With r2SCAN meta-GGA, we obtain for Li3Pb2NpS6 (C2/m) a volume of 22.4 Å³ per atom.

Calculations on LaPd2Sb (Fm-3m) with MACE-MPA-0 (machine-learned potential) yield a volume of 21.7 Å³ per atom.

With r2SCAN meta-GGA, we obtain for GdZnIn (P63/mmc) a volume of 22.9 Å³ per atom.

Calculations on anatase titanium(IV) oxide (I41/amd) with rigid-ion Morse (force field) yield a volume of 11.4 Å³ per atom. Experiment gives TiO2 (I41/amd) a volume of 11.35 Å³/atom (298 K, diffraction).

Calculations on zincblende beryllium monosulfide (under an applied pressure of 1.5 GPa) with MACE-MPA-0 (machine-learned potential) yield a volume of 14.2 Å³ per atom.

With PET-OMAD-S (machine-learned potential), we obtain for Ag2AsSe3 (Imm2) a volume of 24.8 Å³ per atom.

With r2SCAN meta-GGA, we obtain for Ga2GeS (I-42d) a volume of 22.1 Å³ per atom.

Calculations on CsAg2OCl (P4/mmm) with GAM yield a volume of 27.7 Å³ per atom.